{"compound": "Co2BaSb2", "space_group": "No. 139", "method": "HISS", "remark": "doubtful: it relaxed to a cell whose proportions differ from the given one's by over 8%", "volume per atom [Å3/atom]": 24.7}
{"compound": "spinel Cr2LiO4", "method": "r2SCAN+U", "volume per atom [Å3/atom]": 9.9}
{"compound": "ZnLaGe", "space_group": "No. 191", "method": "MS2", "volume per atom [Å3/atom]": 22.6}
{"compound": "SnCl4·8H2O", "space_group": "No. 15", "method": "r2SCAN+rVV10", "volume per atom [Å3/atom]": 11.1, "experiment": "volume 11.94 Å³/atom (200 K, diffraction)"}